| Crystal | Symmetry | Method | Result | measured |
|---|---|---|---|---|
| La$_{2}$RuAuN | #123 | r2SCAN meta-GGA | K$_{0}$ 110 GPa | - |
| LiCSO$_{3}$F$_{3}$ | #14 | r2SCAN+rVV10 | atomic volume 12.8 Å^3/atom | volume = 13.76 Å³/atom (293 K, diffraction) |